DFT results

NbCo2Pd (P4/mmm) / r2SCAN+SOC / cobalt orbital moment m_orb for S ∥ c 0.030 μ_B / Nb orbital magnetic moment (spin quantization axis along a) -0.008 μ_B / Co orbital magnetic moment (spin quantization axis along a) 0.032 μ_B
Nb5GeB2 (I4/mcm) / DFT (r2SCAN) / incompressibility 221 GPa
SrLa2Co3O9 (P-1) / r2SCAN+U / Bader partial charge averaged over Sr sites 1.63 e / Bader partial charge averaged over La sites 2.17 e / Bader partial charge averaged over Co sites 1.60 e / Bader partial charge averaged over O sites -1.20 e
CaAl12Si4O27 (P-3), temp. 600 K / DFT (r2SCAN) / frequency at 50% cumulative lattice thermal conductivity for 100 nm grains 147 cm^-1 / frequency at 90% cumulative lattice thermal conductivity for 100 nm grains 419 cm^-1
TaSi2 (C2/m) / PET-OMAD-S (machine-learned potential) / volume per atom 15.9 Å³/atom; vs expt.: TaSi2 (P6422): volume = 14.47 Å³/atom (diffraction)
CsTiVF6 (Imma) / r2SCAN+U, with HSE06's ε∞ / highest Γ-point phonon frequency including LO–TO splitting 613 cm^-1
Sr5Ti2N6 (P-1) / DFT (r2SCAN) / elastic stiffness constant C45 5.8 GPa / elastic stiffness constant C46 -5.9 GPa / elastic stiffness constant C56 -0.2 GPa
Sm2US5 (Pnma), at 600 K / DFT (r2SCAN) / a-axis phonon thermal conductivity κph 1.1 W m-1 K-1 / κL along b 1.4 W m-1 K-1 / κL,c 1.2 W m-1 K-1